Measurements on LiBiF6 (R-3) find a volume of 13.55 Å³/atom (diffraction).
Task: estimate the r2SCAN meta-GGA result for lithium hexafluorobismuthate (LiBiF<sub>6</sub>) (space group P312).
Answer: average volume per atom 12.9 Å^3/atom